Simulation summary

[DFT (r2SCAN)] C7H14Cl2N4O2Zn in P-1: r2SCAN Eg w/o SOC = 4.71 eV
[DFT (r2SCAN)] K2TeF6 in P31c: r2SCAN Eg w/o SOC = 5.06 eV
[DFT (r2SCAN)] CH8BN in Pnma: r2SCAN Eg w/o SOC = 6.83 eV
[DFT (r2SCAN)] monoclinic C5H4NBr3 in C2/m: r2SCAN Eg w/o SOC = 2.44 eV
[DFT (r2SCAN)] Sr3In2As4 in Pnnm: r2SCAN Eg w/o SOC = 0.57 eV
[DFT (r2SCAN)] rhombohedral Nb3NpRb2O12 in R-3m: r2SCAN Eg w/o SOC = 0.98 eV
[DFT (r2SCAN)] rhombohedral CeK2I6 in R-3: r2SCAN Eg w/o SOC = 1.11 eV
[DFT (r2SCAN)] orthorhombic TiAl4La4SrO15 in Cmmm: r2SCAN Eg w/o SOC = 3.09 eV
[DFT (r2SCAN)] monoclinic TaTlCl6 in C2/c: r2SCAN Eg w/o SOC = 2.98 eV
[DFT (r2SCAN)] monoclinic Sn3MgCa2Te6 in C2/m: r2SCAN Eg w/o SOC = 0.66 eV
[DFT (r2SCAN)] orthorhombic SnCa2Se3 in Immm: r2SCAN Eg w/o SOC = 1.46 eV
[DFT (r2SCAN)] hexagonal Sr2Li2AsP in P-6m2: r2SCAN Eg w/o SOC = 1.68 eV
[DFT (r2SCAN)] hexagonal YCsO2 in P6_3/mmc: r2SCAN Eg w/o SOC = 3.35 eV
[DFT (r2SCAN)] monoclinic AgCs4I2Cl in P2/m: r2SCAN Eg w/o SOC = 2.44 eV
[DFT (r2SCAN)] rhombohedral MgLaGeBr in R-3m: r2SCAN Eg w/o SOC = 1.11 eV
[DFT (r2SCAN)] monoclinic NbKS6 in Cc: r2SCAN Eg w/o SOC = 1.97 eV
[DFT (r2SCAN)] cooperite (platinous sulfide): r2SCAN Eg w/o SOC = 0.79 eV; vs measured: band gap 0.64 eV (thermal gap)
[DFT (r2SCAN)] orthorhombic sodium metaniobate (NaNbO3) in Pmn2_1: r2SCAN Eg w/o SOC = 2.83 eV; vs measured: NaNbO3 (Pbcm): band gap 3.48 eV
[DFT (r2SCAN)] Ba3V2Se8 in R-3m: r2SCAN Eg w/o SOC = 0.98 eV
[DFT (r2SCAN)] monoclinic Ta3ZrLaO11 in C2: r2SCAN Eg w/o SOC = 3.86 eV
[DFT (r2SCAN)] monoclinic K3NbOHF7 in C2/c: r2SCAN Eg w/o SOC = 4.90 eV
[DFT (r2SCAN)] monoclinic RbTh2P3O12 in C2/c: r2SCAN Eg w/o SOC = 5.31 eV
[DFT (r2SCAN)] CsKPtS2 in Imm2: r2SCAN Eg w/o SOC = 1.50 eV
[DFT (r2SCAN)] tetragonal Ga2Ba4Te2S5 in P4/mbm: r2SCAN Eg w/o SOC = 2.40 eV
[DFT (r2SCAN)] monoclinic PbMgAt4 in C2/m: r2SCAN Eg w/o SOC = 2.35 eV
[DFT (r2SCAN)] C13H17ClN4O4 in P21: r2SCAN Eg w/o SOC = 3.59 eV
[DFT (r2SCAN)] monoclinic PtS2Cl2 in C2/m: r2SCAN Eg w/o SOC = 0.93 eV
[DFT (r2SCAN)] trigonal Ba3Te2Se in P-3m1: r2SCAN Eg w/o SOC = 1.98 eV
[DFT (r2SCAN)] monoclinic SnLiCsO3 in P2_1/m: r2SCAN Eg w/o SOC = 3.13 eV
[DFT (r2SCAN)] monoclinic TiY4O4Se4 in C2/m: r2SCAN Eg w/o SOC = 0.64 eV; vs measured: band gap 0.32 eV (polycrystal, transport gap)
[DFT (r2SCAN)] triclinic C20H15FN2O2 in P-1: r2SCAN Eg w/o SOC = 2.94 eV
[DFT (r2SCAN)] monoclinic tetraboron carbide (B4C) in Cm: r2SCAN Eg w/o SOC = 3.22 eV; vs measured: B4C (R-3m): band gap 2.09 eV (optical measurements)